Simulation summary

According to AK13, Sc2SiGeO7 in #8 (-2.25% equibiaxial strain in (001)) has an orientationally averaged electronic relative permittivity ε_r,∞ of 3.373 and a long-wavelength refractive index n_∞ averaged over polarisation directions of 1.837.

According to DFT (r2SCAN), Na2HgCl4 in Cmmm has an orientationally averaged electronic relative permittivity ε_r,∞ of 2.888 and a long-wavelength refractive index n_∞ averaged over polarisation directions of 1.699.

At the r2SCAN+D3(BJ)-ATM level, Cs2CdS2 in #72 (-0.8% equibiaxial strain in (010)) shows an orientationally averaged electronic relative permittivity ε_r,∞ of 3.779 and a long-wavelength refractive index n_∞ averaged over polarisation directions of 1.944.

According to DFT-PBEsol, RbLiHgTe2 in #67 has an orientationally averaged electronic relative permittivity ε_r,∞ of 6.110 and a long-wavelength refractive index n_∞ averaged over polarisation directions of 2.472.

According to DFT (r2SCAN), ordered Si0.5Ge0.5O2 in #1 has an orientationally averaged electronic relative permittivity ε_r,∞ of 2.353 and a long-wavelength refractive index n_∞ averaged over polarisation directions of 1.534.

According to DFT (r2SCAN), BiInS3 in #11 has an orientationally averaged electronic relative permittivity ε_r,∞ of 8.650 and a long-wavelength refractive index n_∞ averaged over polarisation directions of 2.941.

At the SG4 level, ordered RaSr0.5Ca0.5Br4 in #12 shows an orientationally averaged electronic relative permittivity ε_r,∞ of 3.355 and a long-wavelength refractive index n_∞ averaged over polarisation directions of 1.832.

At the r2SCAN+D3(BJ)-ATM level, Mg2Cd4S3Se3 in #156 shows an orientationally averaged electronic relative permittivity ε_r,∞ of 5.174 and a long-wavelength refractive index n_∞ averaged over polarisation directions of 2.275.

At the DFT-PBEsol level, Be8Se7O in #156 shows an orientationally averaged electronic relative permittivity ε_r,∞ of 6.199, a mean phonon thermal conductivity κ_ph at a temperature of 300 K of 22.02 W m⁻¹ K⁻¹, a basal-plane (⊥ c) lattice thermal conductivity at T = 300 K of 21.69 W m⁻¹ K⁻¹, a lattice thermal conductivity in the c direction at 300 K of 22.70 W m⁻¹ K⁻¹, a directionally averaged lattice thermal conductivity at 300 K without isotope scattering of 24.79 W m⁻¹ K⁻¹ and a long-wavelength refractive index n_∞ averaged over polarisation directions of 2.490.

According to DFT-PBEsol, H4PF in #215 has an orientationally averaged electronic relative permittivity ε_r,∞ of 3.408, a long-wavelength refractive index n_∞ averaged over polarisation directions of 1.846 and a refractive index difference n_e − n_o of 0.000.

Measurements on unstrained Ge3N4 (Fd-3m) find a refractive index of 2.4 (Brillouin scattering combined with laser ultrasonics). At the DFT (LDA) level, phenacite-type germanium nitride (under +3.6% shear between [1-100] and [11-20]) shows an orientationally averaged electronic relative permittivity ε_r,∞ of 5.001 and a long-wavelength refractive index n_∞ averaged over polarisation directions of 2.236.

According to r2SCAN+D3(BJ)-ATM, Rb2NbO3F in #107 has an orientationally averaged electronic relative permittivity ε_r,∞ of 3.532, a long-wavelength refractive index n_∞ averaged over polarisation directions of 1.879 and a refractive index difference n_e − n_o of -0.303.

According to DFT-PBEsol, Ba2SnO4 (barium orthostannate) in #11 has an orientationally averaged electronic relative permittivity ε_r,∞ of 3.667 and a long-wavelength refractive index n_∞ averaged over polarisation directions of 1.915.

At the DFT-PBEsol level, Mg2HgZn2Se5 in I-4m2 (at 1.5 GPa) (remark: doubtful) shows an orientationally averaged electronic relative permittivity ε_r,∞ of 7.008 and a long-wavelength refractive index n_∞ averaged over polarisation directions of 2.647.

At the DFT-PBEsol level, MgZn2SeTe2 in #44 shows an orientationally averaged electronic relative permittivity ε_r,∞ of 7.315 and a long-wavelength refractive index n_∞ averaged over polarisation directions of 2.705.

According to r2SCAN+D3(BJ), Al2SnSe in #122 has an orientationally averaged electronic relative permittivity ε_r,∞ of 11.06 and a long-wavelength refractive index n_∞ averaged over polarisation directions of 3.326.

At the DFT-PBEsol level, Hf2SnGeO8 in C222 shows an orientationally averaged electronic relative permittivity ε_r,∞ of 4.238 and a long-wavelength refractive index n_∞ averaged over polarisation directions of 2.059.

According to DFT-PBEsol, Sr2Ti2SnO8 in #12 has an orientationally averaged electronic relative permittivity ε_r,∞ of 4.328 and a long-wavelength refractive index n_∞ averaged over polarisation directions of 2.080.

At the EV93 level, RaAuSeF in P4/nmm (remark: doubtful) shows an orientationally averaged electronic relative permittivity ε_r,∞ of 6.859 and a long-wavelength refractive index n_∞ averaged over polarisation directions of 2.619.

According to r2SCAN+D3(BJ)-ATM, Ba2LaTaO6 in #14 has an orientationally averaged electronic relative permittivity ε_r,∞ of 4.311 and a long-wavelength refractive index n_∞ averaged over polarisation directions of 2.076.

According to DFT-PBEsol, CaTa2O6 in P4/mmm has an orientationally averaged electronic relative permittivity ε_r,∞ of 5.230, a long-wavelength refractive index n_∞ averaged over polarisation directions of 2.287 and a refractive index difference n_e − n_o of -0.003.

At the r2SCAN+D3(BJ)-ATM level, SbPO5 in #129 shows an orientationally averaged electronic relative permittivity ε_r,∞ of 3.305, a long-wavelength refractive index n_∞ averaged over polarisation directions of 1.818 and a refractive index difference n_e − n_o of -0.011.

At the DFT-PBEsol level, NaBiHf2O6 in Imm2 shows an orientationally averaged electronic relative permittivity ε_r,∞ of 5.361 and a long-wavelength refractive index n_∞ averaged over polarisation directions of 2.315.

As measured, HfTiO4 (orthorhombic, Pbcn) has a refractive index of 2.08 (film, at 550 nm, as deposited, XPS Hf:Ti 0.48:0.52). At the DFT-PBEsol level, HfTiO4 in P-421m (+0.8% biaxial strain in the (001) plane) shows an orientationally averaged electronic relative permittivity ε_r,∞ of 6.124, a long-wavelength refractive index n_∞ averaged over polarisation directions of 2.475 and a refractive index difference n_e − n_o of 0.152.